Compound; Space group; Theory; Remark; Volume [Å³/atom]; experiment
monoclinic CuMg₂IrO₆; P2₁/c; r2SCAN meta-GGA; -; 10.3; -
hexagonal WS₂; P-6m2; r2SCAN+rVV10; -; 19.8; WS2 (R3m): volume = 17.74 Å³/atom (diffraction)
tetragonal CrCuAl; I4mm; WC; "not the ground state; doubtful"; 12.3; -
monoclinic NaCrW₂O₈; P2/c; r2SCAN+U; -; 11.6; -
orthorhombic Ca₂Pt₂ZnAl; Ibam; r2SCAN meta-GGA; -; 20.7; -
rhombohedral ZnP₂; R3m; DFT-LDA; -; 15.1; ZnP2 (P43212): volume = 19.82 Å³/atom (diffraction)
cubic Rb₃ScF₆; Fm-3m; r2SCAN meta-GGA; -; 19.8; -
rhombohedral RbAc₂US₆; R3; r2SCAN+rVV10; -; 31.2; -
trigonal TiNbSnC; P-3m1; r2SCAN meta-GGA; -; 15.4; -
tetragonal Ti₂TaAl; P4/mmm; PET-OMat-S (machine-learned potential); -; 17.1; -
orthorhombic CoAsS; Pmn2₁; HSE12s; -; 14.7; CoAsS (Pca21): volume = 14.49 Å³/atom (diffraction)
tetragonal VAu₃; I4/mmm; BLYP; not the ground state; 18.6; -
orthorhombic ScZr₃N₅; Pbam; r2SCAN meta-GGA; -; 12.3; -
trigonal Sn₃S₃Se₂Te; P3m1; r2SCAN+D3(BJ); -; 25.5; -
Sb4S4I3Cl; Cm; rVV10; -; 30.8; -
beta-MoSi2; P6222; PET-OMAD-S (machine-learned potential); -; 13.2; MoSi2 (I4/mmm): volume = 13.42 Å³/atom (diffraction)
IrB2; Pmmn; DFT (PBEsol); -; 9.4; -
MnPd2Cu2Au; Pmc21; r2SCAN meta-GGA; -; 14.2; -
trigonal ordered Hg₀.₃₇₅Cd₀.₆₂₅S₀.₈₇₅Se₀.₁₂₅; P3m1; PET-MAD-S 1.6 (machine-learned potential); -; 26.1; -
orthorhombic NiPSe; Pmn2₁; HISS; -; 15.5; -
NiMnS4; C2/m; r2SCAN+rVV10; -; 17.2; -
rhombohedral Ni₃Pt₂Cm₄Hf₅Ge₄As₂F₁₀; R3m; HSE06 hybrid DFT; -; 16.0; -
InSn2Te3; Immm; r2SCAN+rVV10; -; 30.9; -
monoclinic Cs₂MnO₄; Cc; r2SCAN+U; -; 21.4; Cs2MnO4 (Pnma): volume = 20.99 Å³/atom (diffraction)